Computed values

[r²SCAN+rVV10] CsTlGeBr4 [I4mm]: electric field gradient V_zz at Cs = -0.71 ×10²¹ V/m², η_Q(Cs) = 0.00, Cs quadrupolar coupling constant C_Q (absolute value) = 0.059 MHz, Cs NQR frequency ν_NQR (highest line) = 0.013 MHz, electric field gradient V_zz at Tl = -14.5 ×10²¹ V/m², η_Q(Tl) = 0.00
[r²SCAN] K2(O2)Cl [I4/mmm]: electric field gradient V_zz at K = -0.41 ×10²¹ V/m², η_Q(K) = 0.49, K quadrupolar coupling constant C_Q (absolute value) = 0.592 MHz, K NQR frequency ν_NQR (highest line) = 0.308 MHz, electric field gradient V_zz at Cl = -0.39 ×10²¹ V/m², η_Q(Cl) = 0.12
[r²SCAN] Pt2AgAu9 [P4/mmm]: electric field gradient V_zz at Ag = -0.30 ×10²¹ V/m², η_Q(Ag) = 0.00
[r²SCAN+rVV10] Ba3Sn2Sb4 [C2/c]: electric field gradient V_zz at Sn = -7.99 ×10²¹ V/m², η_Q(Sn) = 0.50
[r²SCAN+rVV10] CsK2Au3As2 [R-3m]: electric field gradient V_zz at Cs = -6.29 ×10²¹ V/m², η_Q(Cs) = 0.00, Cs quadrupolar coupling constant C_Q (absolute value) = 0.522 MHz, Cs NQR frequency ν_NQR (highest line) = 0.112 MHz, electric field gradient V_zz at K = 0.79 ×10²¹ V/m², η_Q(K) = 0.00
[r²SCAN+U] Al2VO(BO3)2 [R32]: electric field gradient V_zz at Al = -3.26 ×10²¹ V/m², η_Q(Al) = 0.00, Al quadrupolar coupling constant C_Q (absolute value) = 11.6 MHz, Al NQR frequency ν_NQR (highest line) = 3.47 MHz, electric field gradient V_zz at V = 2.63 ×10²¹ V/m², η_Q(V) = 0.00
[r²SCAN] Ag3Mn3TiS8 [R-3m]: electric field gradient V_zz at Ag = -2.72 ×10²¹ V/m², η_Q(Ag) = 0.25, electric field gradient V_zz at Mn = -0.65 ×10²¹ V/m², η_Q(Mn) = 0.32, Mn quadrupolar coupling constant C_Q (absolute value) = 5.16 MHz, Mn NQR frequency ν_NQR (highest line) = 1.52 MHz
[r²SCAN] Ca2Pd4AuSb3 [P-4m2]: electric field gradient V_zz at Ca = 0.62 ×10²¹ V/m², η_Q(Ca) = 0.28, Ca quadrupolar coupling constant C_Q (absolute value) = 0.607 MHz, Ca NQR frequency ν_NQR (highest line) = 0.129 MHz
[r²SCAN] Ce(AsO4)Cl [C2/m]: electric field gradient V_zz at Ce = 2.62 ×10²¹ V/m², η_Q(Ce) = 1, electric field gradient V_zz at As = 5.17 ×10²¹ V/m², η_Q(As) = 0.43, As quadrupolar coupling constant C_Q (absolute value) = 38.9 MHz, As NQR frequency ν_NQR (highest line) = 20.0 MHz
[r²SCAN] In [I4/mmm]: electric field gradient V_zz at In = 1.54 ×10²¹ V/m², η_Q(In) = 0.00, In quadrupolar coupling constant C_Q (absolute value) = 28.8 MHz, In NQR frequency ν_NQR (highest line) = 4.80 MHz; vs lab value: quadrupole coupling = 45.24 MHz (for In, for ¹¹⁵In, at 4.2 K, by nuclear quadrupole resonance, on a polycrystal)
[r²SCAN] CaScPd6 [P4/mmm]: electric field gradient V_zz at Ca = 0.08 ×10²¹ V/m², η_Q(Ca) = 0.00, Ca quadrupolar coupling constant C_Q (absolute value) = 0.078 MHz, Ca NQR frequency ν_NQR (highest line) = 0.017 MHz, electric field gradient V_zz at Sc = -0.20 ×10²¹ V/m², η_Q(Sc) = 0.00
[r²SCAN] Pt14AuIn [Amm2]: electric field gradient V_zz at In = 3.71 ×10²¹ V/m², η_Q(In) = 0.58, In quadrupolar coupling constant C_Q (absolute value) = 69.3 MHz, In NQR frequency ν_NQR (highest line) = 11.2 MHz
[r²SCAN] Sc6In5Ga [Cmmm]: electric field gradient V_zz at Ga = -8.27 ×10²¹ V/m², η_Q(Ga) = 0.02, Ga quadrupolar coupling constant C_Q (absolute value) = 34.2 MHz, Ga NQR frequency ν_NQR (highest line) = 17.1 MHz
[r²SCAN+U+rVV10] TlMoHBr6 [C2]: electric field gradient V_zz at Tl = 8.56 ×10²¹ V/m², η_Q(Tl) = 0.56, electric field gradient V_zz at Mo = 4.36 ×10²¹ V/m², η_Q(Mo) = 0.08, Mo quadrupolar coupling constant C_Q (absolute value) = 2.32 MHz, Mo NQR frequency ν_NQR (highest line) = 0.695 MHz
[r²SCAN] Zr2Rh2Cu2InAl [P-4m2]: electric field gradient V_zz at In = 0.22 ×10²¹ V/m², η_Q(In) = 0.00, In quadrupolar coupling constant C_Q (absolute value) = 4.20 MHz, In NQR frequency ν_NQR (highest line) = 0.699 MHz, electric field gradient V_zz at Al = 0.17 ×10²¹ V/m², η_Q(Al) = 0.00
[r²SCAN] Ti2Ta3W2 [C2/m]: electric field gradient V_zz at Ti = -0.76 ×10²¹ V/m², η_Q(Ti) = 0.77, Ti quadrupolar coupling constant C_Q (absolute value) = 4.55 MHz, Ti NQR frequency ν_NQR (highest line) = 0.912 MHz, electric field gradient V_zz at W = 10.5 ×10²¹ V/m², η_Q(W) = 0.34
[r²SCAN] Zr4CuAl [I422]: electric field gradient V_zz at Zr = 7.97 ×10²¹ V/m², η_Q(Zr) = 0.92, Zr quadrupolar coupling constant C_Q (absolute value) = 33.9 MHz, Zr NQR frequency ν_NQR (highest line) = 9.09 MHz, electric field gradient V_zz at Cu = 3.00 ×10²¹ V/m², η_Q(Cu) = 0.00
[r²SCAN+rVV10] La6SbS5 [C2/m]: electric field gradient V_zz at Sb = -0.57 ×10²¹ V/m², η_Q(Sb) = 0.27, Sb quadrupolar coupling constant C_Q (absolute value) = 7.48 MHz, Sb NQR frequency ν_NQR (highest line) = 2.21 MHz
[r²SCAN] Y2ScAl2 [Immm]: electric field gradient V_zz at Sc = 5.91 ×10²¹ V/m², η_Q(Sc) = 0.51, Sc quadrupolar coupling constant C_Q (absolute value) = 31.5 MHz, Sc NQR frequency ν_NQR (highest line) = 6.56 MHz
[r²SCAN] PtSbS [Pca21]: electric field gradient V_zz at Sb = 25.1 ×10²¹ V/m², η_Q(Sb) = 0.33, Sb quadrupolar coupling constant C_Q (absolute value) = 329 MHz, Sb NQR frequency ν_NQR (highest line) = 96.7 MHz, electric field gradient V_zz at S = -9.88 ×10²¹ V/m², η_Q(S) = 0.41
[r²SCAN] AgCuSn2S4 [Fmm2]: electric field gradient V_zz at Sn = 3.86 ×10²¹ V/m², η_Q(Sn) = 0.88
[r²SCAN] Ba2Pt4Zn3Ge [P-4m2]: electric field gradient V_zz at Ba = 3.06 ×10²¹ V/m², η_Q(Ba) = 0.23, Ba quadrupolar coupling constant C_Q (absolute value) = 17.5 MHz, Ba NQR frequency ν_NQR (highest line) = 8.82 MHz, electric field gradient V_zz at Ge = -3.14 ×10²¹ V/m², η_Q(Ge) = 0.00
[r²SCAN] Ni4Cu3Sn [Pmma]: electric field gradient V_zz at Sn = -4.12 ×10²¹ V/m², η_Q(Sn) = 0.10
[r²SCAN] BaAgZnF6 [C2]: electric field gradient V_zz at Ag = -20.8 ×10²¹ V/m², η_Q(Ag) = 0.20, electric field gradient V_zz at Ba = -5.04 ×10²¹ V/m², η_Q(Ba) = 0.40, Ba quadrupolar coupling constant C_Q (absolute value) = 28.7 MHz, Ba NQR frequency ν_NQR (highest line) = 14.8 MHz